Simulation summary

We ran LDA on ZrOHI [R-3m] and found that its volume per atom is 15.2 A^3/atom.
When Zr₃Zn₅ [Amm2] is calculated with r2SCAN, the absorptive part of the interband relative permittivity at 3 eV is 17 and the absorptive part of the interband relative permittivity at 5 eV is 7.9.
When Fr₅KH₆ [C2/m] is calculated with r2SCAN+rVV10, the electron m* at 15° relative to the a–b plane normal is 0.40 m_0, the effective electron mass at 15° to the a direction is 0.44 m_0 and the m_e* along b is 0.45 m_0.
When MnIr5 [Amm2] is calculated with r2SCAN, the ⟨V_Bader⟩(Mn) is 9.4 Å^3 and the ⟨V_Bader⟩(Ir) is 15.0 Å^3.
When CmSiO₄ [I4₁/amd] is calculated with r2SCAN, the ΔH_f (incl. SOC) is -2.997 eV atom⁻¹ and the density of states at the Fermi level with spin-orbit coupling is 0.61 per eV per atom.
When Pd₂AuF₈ [C2/m] is calculated with HSE06, the calculated band gap is 2.07 eV.
When CaO2 [Immm] (at 10 GPa) is calculated with HSEsol, the calculated band gap is 4.03 eV.
Measurements on Mn2B (I4/mcm) find a volume of 9.29 Å³/atom (diffraction). We ran AM05 on Mn₂B [I4/mcm] and found that its volume per atom is 8.5 A^3/atom.
We ran r2SCAN+rVV10 on Sn₃SeS₃ [P2₁/m] and found that its average net Bader charge per Sn atom is 1.18 e, its average net Bader charge per Se atom is -0.84 e and its average net Bader charge per S atom is -0.90 e.
We ran r2SCAN+SOC on the (110) surface of Zr₄WZn₃ [P4/mmm] (11.8 Å film) (remark: doubtful: it includes the strain energy of another functional's geometry) and found that its surface energy is 1.92 J m-2.
We ran HSE06 on BeCu₂PbSe₄ [I4̄2m] and found that its calculated band gap is 0.00 eV.
When Rb₃PoF [Pm3̄m] is calculated with r2SCAN, the stiffness matrix element C44 is 11.40 GPa, the Poisson's ratio from the Hill-averaged bulk and shear moduli is 0.234, the polycrystalline P-wave velocity is 2.794 km/s, the S-wave velocity of the polycrystalline material is 1.647 km/s and the elastic Debye temperature θ_D is 166.2 K.